| formula | space group | functional | result | measured |
|---|---|---|---|---|
| NaMnPO4·3H2O | No. 143 | r2SCAN+U+rVV10 | maximum on-site magnetic moment 4.29 μB; net magnetization 0.00 T; energy change from FM to the most stable non-FM ordering -1 meV per magnetic atom | - |
| Fe3CoPtNi | P3m1 | PET-OMat-S (machine-learned potential) | isotropic shear modulus μ (Hill approximation) 52.22 GPa; VRH Young's modulus 142.4 GPa; elastic modulus C11 287.6 GPa; elastic modulus C12 128.0 GPa; elastic modulus C13 100.5 GPa; elastic modulus C33 338.6 GPa | - |
| manganese chromium sulfide Mn3CrS4 | No. 15 | r2SCAN | maximum on-site magnetic moment 4.21 μB; net magnetization 0.00 T; magnitude of the spin polarization at the Fermi level 0.0 %; energy change from FM to the most stable non-FM ordering -177 meV per magnetic atom | - |
| defect chalcopyrite cadmium aluminum sulfide | No. 82 | r2SCAN+rVV10 | average volume per atom 22.3 Å³/atom | volume 22.82 Å³/atom (diffraction) |